DFT results

According to r²SCAN+rVV10, CaInI3 (Cmcm) has a mass density of 4.591 g cm⁻³, an average nearest-neighbor distance ⟨d_NN⟩ of 3.161 Å, a cell length a of 4.522 Å, a b-axis lattice constant of 14.83 Å, a lattice parameter c of 11.55 Å and a minimum nearest-neighbour distance for In of 3.373 Å.
According to a learned potential, a-Al0.42Si0.36Y0.15Ti0.07OxNy (N/(N+O) = 0.31) has a ρ of 3.317 g cm⁻³, an atomic density of 81.405 atoms/nm³ and an average cation coordination number of 4.577.
At the DFT (r2SCAN) level, Hf5Fe2Cu (R-3m) shows a mass density of 10.79 g cm⁻³, an energy above the convex hull of competing phases of 618 meV/atom, a cohesion energy of 5.16 eV per atom and a D(E_F) of 0.68 per eV per atom.
At the r²SCAN+U level, FeRhO3 (P63/mmc) shows a mass density of 6.36 g cm⁻³ and an energy above the convex hull of competing phases of 46 meV/atom.
At the r²SCAN+rVV10 level, Mg6Cd2O (Fm-3m) shows a mass density of 3.89 g cm⁻³, an energy above the convex hull of competing phases of 150 meV/atom, a cohesion energy of 2.40 eV per atom and a D(E_F) of 0.37 per eV per atom.
At the r²SCAN+rVV10 level, KSiAs (P63mc) shows a mass density of 3.06 g cm⁻³, an energy above the convex hull of competing phases of 178 meV/atom and a cohesion energy of 3.24 eV per atom.
At the DFT (r2SCAN) level, Ga5PAsSb3 (Imm2) shows a mass density of 5.291 g cm⁻³, an average nearest-neighbor distance ⟨d_NN⟩ of 2.541 Å, a cell length a of 4.181 Å, a b-axis lattice constant of 4.182 Å, a lattice parameter c of 29.43 Å and an average nearest-neighbor distance at the 4-coordinate Ga site of 2.559 Å.
As measured, TiPdGe (Pnma) has a = 6.371, b = 3.857, c = 7.537 Å (X-ray diffraction, on the paper's own axes). According to DFT (r2SCAN), TiPdGe (Pnma) has a mass density of 8.120 g cm⁻³, an average nearest-neighbor distance ⟨d_NN⟩ of 2.523 Å, a cell length a of 6.396 Å, a b-axis lattice constant of 3.844 Å, a lattice parameter c of 7.550 Å and an average distance d_avg from Ge to the 9 nearest atoms of 2.624 Å.
According to DFT (r2SCAN), Cs2TeO4 (Pnma) has a mass density of 4.54 g cm⁻³, an energy above the convex hull of competing phases of -114 meV/atom and a cohesion energy of 3.67 eV per atom.
According to DFT (r2SCAN), Sc4AsS3 (R-3m) has a mass density of 3.96 g cm⁻³, an energy above the convex hull of competing phases of 14 meV/atom, a cohesion energy of 5.47 eV per atom and a D(E_F) of 0.45 per eV per atom.
At the DFT (r2SCAN) level, ZnInAlO4 (Cmcm) shows a mass density of 5.59 g cm⁻³, an energy above the convex hull of competing phases of 92 meV/atom and a cohesion energy of 4.94 eV per atom.
At the DFT (r2SCAN) level, Zr3P (P42/n) (no spin) shows a mass density of 6.41 g cm⁻³, a cohesion energy of 6.06 eV per atom and a D(E_F) of 0.717 per eV per atom.
According to DFT (r2SCAN), Mg4Au2O3 (P-3m1) has a mass density of 8.21 g cm⁻³, an energy above the convex hull of competing phases of 118 meV/atom, a cohesion energy of 4.49 eV per atom and a D(E_F) of 0.10 per eV per atom.
According to DFT (r2SCAN), Zn8In3Ga5O20 (P1) has a mass density of 6.12 g cm⁻³, an energy above the convex hull of competing phases of 27 meV/atom and a cohesion energy of 4.34 eV per atom.
At the DFT (r2SCAN) level, In8P5Sb3 (Pm) shows a mass density of 5.146 g cm⁻³, an average nearest-neighbor distance ⟨d_NN⟩ of 2.609 Å, a cell length a of 7.117 Å, a b-axis lattice constant of 4.329 Å, a lattice parameter c of 15.07 Å and a conventional unit cell angle β of 90.01 deg.
According to r²SCAN+rVV10, a-In0.56Ga0.44O1.5 (remark: a learned potential made the glass) has a ρ of 6.315 g cm⁻³, a modulus of elasticity in tension of 116.110 GPa, an average cation coordination number of 5.242, an average distance between bonded atoms of 2.057 Å and a ΔE_form of -1.885 eV per atom.
According to r²SCAN+U, CuCo2FeO5 (P21) has a mass density of 5.53 g cm⁻³ and an energy above the convex hull of competing phases of 79 meV/atom.
According to r²SCAN+D4, Ge2Sb2Se5 (P-3m1) has a mass density of 5.78 g cm⁻³ and an energy above the convex hull of competing phases of 45 meV/atom.
According to r²SCAN+U, Cu2NiWO5 (P-1) has a mass density of 6.23 g cm⁻³ and an energy above the convex hull of competing phases of 168 meV/atom.
According to DFT (PBEsol), ErCuO3 (R-3c) (remark: not the ground state) has a mass density of 8.905 g cm⁻³, an average nearest-neighbor distance ⟨d_NN⟩ of 1.987 Å, a cell length a of 5.400 Å, a lattice parameter c of 12.35 Å and an average nearest-neighbor distance at the 3-coordinate Er site of 2.218 Å.
According to DFT (r2SCAN), Zn2SnSiN4 (Pmn21) has a mass density of 5.90 g cm⁻³, an energy above the convex hull of competing phases of 21 meV/atom and a cohesion energy of 4.26 eV per atom.
At the r²SCAN+rVV10 level, SbSeF (P3m1) shows a mass density of 5.75 g cm⁻³.
Experiment gives Cu (fcc, Fm-3m) a density of 8.93 g/cm³. According to DFT (r2SCAN), Cu (Im-3m) has a mass density of 9.199 g cm⁻³, an average nearest-neighbor distance ⟨d_NN⟩ of 2.461 Å, a cell length a of 2.841 Å and an average nearest-neighbor distance at the 8-coordinate Cu site of 2.461 Å.
At the DFT (r2SCAN) level, BaHf5Sn3 (Pmmn) shows a mass density of 10.43 g cm⁻³, an energy above the convex hull of competing phases of 67 meV/atom, a cohesion energy of 5.23 eV per atom and a D(E_F) of 0.56 per eV per atom.
According to DFT (PBEsol), HgPbSSe (P2/m) (at 6 GPa) has a mass density of 9.606 g cm⁻³, an average nearest-neighbor distance ⟨d_NN⟩ of 2.760 Å, a shortest Se nearest-neighbour distance of 2.695 Å and a maximum distance from Se to its first-shell neighbors of 2.695 Å.
According to r²SCAN+U, Cu3FeRh4O9 (R3m) has a mass density of 6.77 g cm⁻³ and an energy above the convex hull of competing phases of 20 meV/atom.
At the DFT (r2SCAN) level, ordered Hf0.125Zr0.875 (Immm) shows a mass density of 7.34 g cm⁻³, an energy above the convex hull of competing phases of 37 meV/atom, a cohesion energy of 5.75 eV per atom and a D(E_F) of 1.01 per eV per atom.
According to r²SCAN+rVV10, SiF (P-3m1) has a mass density of 2.16 g cm⁻³, an energy above the convex hull of competing phases of 331 meV/atom and a cohesion energy of 4.63 eV per atom.
At the DFT (r2SCAN) level, B25Fe67P8 amorphous alloy (remark: a learned potential made the glass) shows a ρ of 6.98 g cm⁻³.
At the DFT (r2SCAN) level, ordered Mg0.8Zn0.2Se (R3m) shows a mass density of 3.63 g cm⁻³, an energy above the convex hull of competing phases of 13 meV/atom and a cohesion energy of 3.43 eV per atom.
At the DFT (r2SCAN) level, ZrTa4S (P4/nmm) shows a mass density of 12.79 g cm⁻³, an energy above the convex hull of competing phases of 90 meV/atom, a cohesion energy of 7.28 eV per atom and a D(E_F) of 0.81 per eV per atom.
At the DFT (r2SCAN) level, Mg6SeS5 (C2/m) shows a mass density of 2.95 g cm⁻³, an energy above the convex hull of competing phases of 9 meV/atom and a cohesion energy of 3.93 eV per atom.